monoclinic SeS [C2, #5]
functional: r2SCAN+SOC
σ/τ in the direction of maximum conductivity at zero doping and T = 900 K: 0.00048 ×10¹⁸ per Ω m s
undoped electrical conductivity over relaxation time along the second principal axis at 900 K: 0.00038 ×10¹⁸ per Ω m s
undoped conductivity-to-relaxation-time ratio in the third most conductive principal direction at 900 K: 0.00018 ×10¹⁸ per Ω m s

triclinic C9H11NOS [P-1, #2]
functional: r2SCAN+rVV10
energy above the convex hull: 166 meV/atom
crystal binding energy relative to isolated atoms: 4.74 eV per atom
mass density: 1.41 g/cm3

Bi4As2S3 [C2/m]
functional: r2SCAN+rVV10
theoretical smallest direct band-gap energy Eg,dir: 0.29 eV

rhombohedral CoPt [R-3m, #166], at 10 gigapascals
functional: EAM (force field)
cell volume per atom: 12.4 Å³/atom
experiment: CoPt (P4/mmm) at ambient pressure: volume 13.34 Å³/atom (diffraction)

Zr5TaFe4 [P4/mmm]
functional: r²SCAN
Fermi-level density of states: 0.68 per eV per atom

monoclinic TiMo2SnS8 [P2/m, #10]
functional: PBEsol+DMFT
largest long-lived d-shell local moment in the paramagnetic state: 0.825 Bohr magnetons
largest instantaneous d-shell moment m_inst: 1.953 Bohr magnetons
quasiparticle mass renormalisation: 1.608

triclinic PbMo2O5(SeO3)2 [P-1, #2]
functional: r2SCAN+rVV10 and r2SCAN
ν of the strongest IR band: 677 cm^-1
infrared intensity IIR of the strongest IR-active phonon: 4116 km/mol
sum of IR intensities: 15978 km/mol
highest LO frequency of the IR-active modes: 982 cm^-1

orthorhombic Cu2GeSiTe4 [Fmm2, #42]
functional: r2SCAN+rVV10
ωp: 0.55 eV
Fermi velocity vF (rms): 3.27 ×10⁵ m/s
interconnect figure of merit ρλ: 579 ×10⁻¹⁶ Ω m²
min. plasma freq.: 0.41 eV
Drude plasma energy (maximum over directions): 0.72 eV
resistivity–mean free path product along the best axis: 333 ×10⁻¹⁶ Ω m²

monoclinic Rb2K2PuO6 [C2/m, #12]
functional: HSE
theoretical smallest direct band-gap energy Eg,dir: 2.66 eV
theoretical Eg (with SOC): 2.19 eV
theoretical SOC-corrected minimum direct gap: 2.19 eV

ZnCo(PO4)(OH) [P-1]
functional: r2SCAN+U
bulk/shear modulus ratio: 1.89
longitudinal speed of sound: 5.21 km/s
speed of sound (transverse waves): 2.90 km/s
average elastic wave velocity vm: 3.23 km/s
characteristic Debye temperature Θ: 423 K
theoretical minimum κL: 1.2 W m⁻¹ K⁻¹

orthorhombic Sr2CuSbS5 [Cmc2_1, #36]
functional: r²SCAN
formation energy per atom: -1.18 eV per atom

orthorhombic BaCu2GeS4 [I222, #23]
functional: r²SCAN
energy above the convex hull: 38 meV/atom
crystal binding energy relative to isolated atoms: 4.12 eV per atom
mass density: 4.20 g/cm3
experiment: BaCu2GeS4 (trigonal): density 4.43 g/cm³ (calculated from X-ray cell)

tetragonal CdBeO2 [I-42d, #122]
functional: r²SCAN
highest LO frequency of the IR-active modes: 857 cm^-1

triclinic Rb4In2S5 [P-1, #2]
functional: r2SCAN+rVV10
energy above the convex hull: 1 meV/atom
crystal binding energy relative to isolated atoms: 3.42 eV per atom
mass density: 3.55 g/cm3

ZrCo2P2 [P-3m1]
functional: mBEEF
N(E) within ~0.2 eV of EF: 0.799 states/eV per atom

I4/mmm Ca4P2O(001) on R-3m BaTiF6(10-10)
functional: r2SCAN+rVV10
work of separation: 0.490 J/m2
shortest interfacial contact distance: 2.18 Å
interfacial dipole energy: -0.808 eV

a-GeO2-TiO2 (32 mol% TiO2, balance GeO2)
functional: r²SCAN
remark: a learned potential made the glass
static dielectric constant: 9.074

trigonal CdSnBr6 [P-3, #147]
functional: r²SCAN
me*: 0.79 m₀

rhombohedral MgLa2FeO6 [R-3, #148]
functional: r²SCAN
remark: doubtful
lowest Γ-point phonon frequency excluding acoustic modes (imaginary reported as negative): -341.0 cm^-1

rhombohedral TlCrS2 [R3m, #160]
functional: r²SCAN
electron DOS mass mde: 1.1 m₀
conduction band effective density of states Nc at room temperature: 2.7e+19 cm⁻³
splitting between the lowest CB and the next like-spin CB: 1.37 eV
energy separation to the opposite-spin conduction band minimum: 0.25 eV
hole effective mass mh*: 0.61 m₀
hole DOS mass mdh: 0.60 m₀

triclinic Ag2CdZn3Ga2S8 [P1, #1], Ga vacancy (VGa), Wyck. 1a, frac. coords. 0.49 0.34 1.0
functional: r2SCAN with HSE06 band edges
zero-phonon energy for electron capture at a centre of charge 0: 1.60 eV
reorganisation energy λ for electron capture by a centre of charge 0: 0.19 eV
photoluminescence peak energy for radiative recombination of a conduction-band electron with the defect in charge state 0: 1.42 eV
300 K emission peak width (FWHM) for capture of a CBM electron by the 0 charge state: 0.23 eV

Sr2V2O7 [C2/m], Mo on V's site
functional: r2SCAN with HSE06 band edges
300 K emission peak width (FWHM) for capture of a VBM hole by the 0 charge state: 0.63 eV

tetragonal LiScO2 [I4_1/amd, #141], Mg substitutional on Sc (MgSc), at the allowed chemical potentials that minimize its formation energy
functional: r2SCAN with HSE06 band edges
remark: further charges may be stable
defect formation energy of the +1 charge state for EF at the valence band edge: 1.48 eV
defect formation energy of the 0 charge state for EF at the valence band edge: 1.31 eV
defect formation energy of the -1 charge state for EF at the valence band edge: 2.21 eV

orthorhombic Al3GaAsSb3 [Pmm2, #25]
functional: HSE
average bond length from Al to its 4 closest atoms: 2.628 Å